compound; space group; case; method; remark; result; measured
zinc-blende SiGe; -; phosphorus–phosphorus defect pair (PGe–PSi), ordered alloy structure; r2SCAN; P_Ge–P_Si can rearrange into a lower defect; trap level Et − Ev (1+/0) 0.35 eV; -
orthorhombic CaMgSn intermetallic; Pnma; -; HSE06+SOC; -; "undoped electrical conductivity over relaxation time along the a axis at 300 K 7.8 ×10¹⁸ per Ω m s; undoped electrical conductivity over relaxation time along the a axis at 600 K 9.7 ×10¹⁸ per Ω m s; undoped electrical conductivity over relaxation time along the a axis at 900 K 12 ×10¹⁸ per Ω m s; undoped electrical conductivity over relaxation time along the b axis at 300 K 4.7 ×10¹⁸ per Ω m s; undoped electrical conductivity over relaxation time along the b axis at 600 K 7.5 ×10¹⁸ per Ω m s; undoped electrical conductivity over relaxation time along the b axis at 900 K 12 ×10¹⁸ per Ω m s"; -
monoclinic Ag4Zn6F19 (silver zinc fluoride); C2; -; r2SCAN; -; "shortest Zn–F bond length 1.91 Å; shortest Ag–F bond length 2.07 Å"; -
rhombohedral RbNdSe2 (rubidium neodymium selenide); R-3m; -; r2SCAN+rVV10; -; "Rb root mean square displacement (1D RMSD) at 298 K 0.130 Å; Nd root mean square displacement (1D RMSD) at 298 K 0.096 Å; Se root mean square displacement (1D RMSD) at 298 K 0.100 Å"; -
Ga2Te5; P4/nnc; temperature: 300; Boltzmann equation in r2SCAN+rVV10; -; "average lattice thermal conductivity at 300 K from the Boltzmann transport equation with r2SCAN 1.36 W/(m·K); lattice contribution to the thermal conductivity along the least conducting axis at 300 K, calculated by solving the BTE with the r²SCAN functional 1.10 W/(m·K); lattice thermal conductivity anisotropy ratio κ_max/κ_min at 300 K (BTE, r2SCAN) 1.71; average relative linewidth ⟨Γ/ω⟩ at 300 K from the r2SCAN phonon Boltzmann equation 1.72 %; proportion of κL due to wave-like phonon tunnelling at 300 K (Boltzmann equation, r2SCAN) 8.29 %"; -
CaSiN2; P212121; -; HSE06; -; theoretical band-gap energy 5.4 eV; CaSiN2 (orthorhombic, Pbca): optical gap = 4.16 eV (approximate value, diffuse reflection spectrum)
a-IGZO (Zn:In:Ga = 59:33:8); -; -; r2SCAN with HSE06's shift; a learned potential made the glass; refractive index n at λ = 633 nm 2.114; -
cubic AgTi2S4 (silver titanium sulfide); Fd-3m; -; r2SCAN; -; "volume scaling exponent of the magnetic moment 2.38; bulk modulus 87.3 GPa"; -
orthorhombic Ca3Cd3Ga8 intermetallic; Immm; -; r2SCAN; -; magnetic moment 0.0 Bohr magnetons per atom; -
Ho2CN2O2; P-3m1; at 20 GPa; TASK; -; theoretical band-gap energy 1.5 eV; -
Ba4P2Se; I41/amd; -; r2SCAN+rVV10; -; bulk elastic modulus 24 GPa; -
rhombohedral CeMg2Ni9 intermetallic; R-3m; -; r2SCAN; -; "shear modulus μ 69.3 GPa; Young's modulus of elasticity 180 GPa; negative ratio of transverse to axial strain 0.30; D_calc 7.58 g cm⁻³; bulk modulus 148 GPa; AU 0.19"; -
SnBiP2; R-3m; -; r2SCAN; -; "real dielectric function ε1(633 nm) -27; imaginary part of the dielectric function at 633 nm 51"; -
Ba3Pt2Zn2; Immm; -; r2SCAN; -; "λ at the reflectance dip 420 nm; minimum reflectance of the dip 37 %"; -
chalcopyrite copper aluminum sulfide; -; -; r2SCAN, Reuss's bound at 300 K; -; r2SCAN-calculated K_Reuss at 300 K 84.6 GPa; bulk modulus = 94 GPa (chalcopyrite)
monoclinic C6H4Br2; P21/c; -; r2SCAN+rVV10; -; volume per atom 13 A^3/atom; volume = 13.79 Å³/atom (150 K, diffraction)
Zn2SnO4 (011) [spinel (111)]/Ge2ON2 (100) interface; -; -; r2SCAN+rVV10 with HSE06 band edges; -; "Ev(Zn2SnO4) - Ev(Ge2ON2) 0.27 eV; Ec(Zn2SnO4) - Ec(Ge2ON2) -1.38 eV"; -
tetragonal FeRuO4 (iron ruthenium oxide); I41md; -; r2SCAN+U; -; bulk elastic modulus 213 GPa; -
monoclinic AgCuTiTe3 (silver copper titanium telluride); C2/m; p-type transport; r2SCAN+SOC; The undoped crystal's own electrons and holes change the coefficient by 10 μV/K or more up to 10¹⁹ per cm³ at 300 K, up to 10²⁰ at 600 K and up to 10²⁰ at 900 K, and the second set's often at heavier doping and lower temperature too. Those values hang on the gap, and on giving electrons and holes the same relaxation time. r2SCAN usually makes a gap too narrow. HSE06 gives these bands a gap of 0.46 eV; "thermoelectric power at 600 K and a carrier density of 1e+18 cm⁻³ 42 μV K⁻¹; thermoelectric power at 600 K and a carrier density of 1e+19 cm⁻³ 57 μV K⁻¹; thermoelectric power at 600 K and a carrier density of 1e+20 cm⁻³ 140 μV K⁻¹; thermoelectric power at 600 K and a carrier density of 1e+21 cm⁻³ 82 μV K⁻¹"; -
ScMnIn5; P4/mmm; -; r2SCAN; -; "electric field gradient (EFG) Vzz at scandium nuclei -1.22 ×10²¹ V/m²; (Vxx − Vyy)/Vzz at the Sc site 0.00; magnitude of CQ(Sc) 6.47 MHz; highest-frequency Sc NQR line 1.39 MHz; electric field gradient (EFG) Vzz at manganese nuclei 0.54 ×10²¹ V/m²; (Vxx − Vyy)/Vzz at the Mn site 0.00"; -
Na2AgP2O7; C2/c; -; r2SCAN; -; volume per atom 13 A^3/atom; -
cubic KBaSb (potassium barium antimonide); F-43m; -; r2SCAN; -; magnetic moment 0.0 Bohr magnetons per atom; -
monoclinic C10H16Ga2; P21/c; -; r2SCAN+rVV10; -; "electric field gradient (EFG) Vzz at gallium nuclei 36.3 ×10²¹ V/m²; (Vxx − Vyy)/Vzz at the Ga site 0.13; magnitude of CQ(Ga) 150 MHz; highest-frequency Ga NQR line 75.2 MHz"; -
Ac3WO6Cl3; P63/m; -; r2SCAN; -; "ΔE_hull 0.0 meV/atom; cohesive energy 6.29 eV per atom; D_calc 7.81 g cm⁻³; formation energy per atom including spin-orbit coupling -3.247 eV per atom"; -
orthorhombic CsLuCdTe3 (cesium lutetium cadmium telluride); Cmcm; -; r2SCAN+rVV10; -; me* 0.46 mₑ; -
rhombohedral As1 Cd1 In1 Te1; R3m; -; PBEsol; -; "polycrystalline shear modulus in the Voigt-Reuss-Hill approximation 18.86 GPa; E_Hill 49.93 GPa; elastic modulus C11 75.57 GPa; elastic modulus C12 33.38 GPa; elastic modulus C13 30.48 GPa; elastic modulus C33 85.63 GPa"; -
orthorhombic Er2Ni2Ga intermetallic; Immm; -; r2SCAN; -; DOS at the Fermi level 0.53 per eV per atom; -
Sr5(AsO4)3Cl; P63/m; -; r2SCAN; -; "vibrational Helmholtz free energy at 50 K 61 meV/atom; vibrational Helmholtz free energy at 100 K 59 meV/atom; vibrational Helmholtz free energy at 200 K 45 meV/atom; vibrational Helmholtz free energy at 298 K 24 meV/atom; vibrational Helmholtz free energy at 600 K -79 meV/atom; vibrational Helmholtz free energy at 1000 K -271 meV/atom"; -
tetragonal Y2AuZn intermetallic; P4/mmm; -; r2SCAN; -; "Im ε_inter at ħω = 0.5 eV 54; Im ε_inter at ħω = 0.75 eV 56; Im ε_inter at ħω = 1 eV 39; Im ε_inter at ħω = 1.25 eV 22; Im ε_inter at ħω = 1.5 eV 18; Im ε_inter at ħω = 2 eV 11"; -
orthorhombic CsPrMo2O8 (cesium praseodymium molybdenum oxide); Pccm; -; r2SCAN; -; "avg. Bader charge (Cs) 0.92 e; avg. Bader charge (Pr) 2.33 e; avg. Bader charge (Mo) 2.73 e; avg. Bader charge (O) -1.09 e"; -
monoclinic Sr5W3O14 (strontium tungsten oxide); Cc; -; r2SCAN; -; volume per atom 14 A^3/atom; -
Nb3Mn; Cmmm; -; r2SCAN+rVV10; -; volume per atom 16 A^3/atom; -